crystal & space group & lab value & theory & bandgap (r2SCAN, SOC included) [eV] \\
\hline
CaCuScTe₂S & Cmcm & - & r2SCAN + spin-orbit coupling & 0.39 \\
lanthanum fluorosulfide & Pnma & LaSF (tetragonal, PbFCl type, P4/nmm): optical gap 3.0 eV (diffuse reflectance) & r2SCAN + spin-orbit coupling & 3.39 \\
sodium metathioborate & R3̄c & - & r2SCAN + spin-orbit coupling & 2.83 \\
lithium yttrium borate & P2₁/c & - & r2SCAN + spin-orbit coupling & 5.42 \\
Sr₂GaSbO₆ & P2₁/c & Sr2GaSbO6 (I4/m): band gap 3.52 eV (powder, 295 K, diffuse reflectance) & r2SCAN + spin-orbit coupling & 2.27 \\
La₂AgInS₅ & Cmc2₁ & - & r2SCAN + spin-orbit coupling & 1.71 \\
Ba₂O(SO₄) & C2/m & - & r2SCAN + spin-orbit coupling & 4.00 \\
C₇H₆S₅ & P1̄ & - & r2SCAN + spin-orbit coupling & 1.51 \\
ScInO3 & P63/mmc & - & r2SCAN + spin-orbit coupling & 2.96 \\
YScH₂Br₄ & P6̄m2 & - & r2SCAN + spin-orbit coupling & 3.01 \\
MgZn₂F₆ & P3̄1m & - & r2SCAN + spin-orbit coupling & 5.31 \\
Ca₈Zn₄Ge₅Si₃O₂₈ & P1 & - & r2SCAN + spin-orbit coupling & 4.10 \\
CsKNaSb & P-3m1 & - & r2SCAN + spin-orbit coupling & 0.76 \\
C₁₃H₁₃N₅S & P1̄ & - & r2SCAN + spin-orbit coupling & 2.83 \\
Cs₂GeI₄ & I4/mmm & - & r2SCAN + spin-orbit coupling & 0.91 \\
HfRuIrAl & F4̄3m & - & r2SCAN + spin-orbit coupling & 0.08 \\
Ba2NF & R-3m & - & r2SCAN + spin-orbit coupling & 1.19 \\
KAlP₂S₆ & Fdd2 & - & r2SCAN + spin-orbit coupling & 2.89 \\
Ba₃HfS₅ & I4/mcm & - & r2SCAN + spin-orbit coupling & 1.91 \\
BeSb₂ & C2/c & - & r2SCAN + spin-orbit coupling & 0.14 \\
K2RuONBr5 & Pnma & - & r2SCAN + spin-orbit coupling & 1.93 \\
GaPOSe3 & P1 & - & r2SCAN + spin-orbit coupling & 2.35 \\
Tl3Mg2F7 & I4/mmm & - & r2SCAN + spin-orbit coupling & 3.79 \\
RbLa2Br7 & Cmmm & - & r2SCAN + spin-orbit coupling & 3.43 \\
InSiS₃ & P3̄1m & - & r2SCAN + spin-orbit coupling & 1.66 \\
K₂Ag₂HfS₄ & C222 & - & r2SCAN + spin-orbit coupling & 2.28 \\
BiPdScSe₃ & P2₁/m & - & r2SCAN + spin-orbit coupling & 0.10 \\
Rb₂AuBr₇ & I4/mmm & - & r2SCAN + spin-orbit coupling & 1.28 \\
Cs₂CdSn & Cmcm & - & r2SCAN + spin-orbit coupling & 0.46 \\
LiHAt & C2/m & - & r2SCAN + spin-orbit coupling & 3.75 \\
NaLi₂TlCl₆ & R3 & - & r2SCAN + spin-orbit coupling & 2.76 \\
Mg₄P₆ON₁₂ & I4̄3m & - & r2SCAN + spin-orbit coupling & 4.39 \\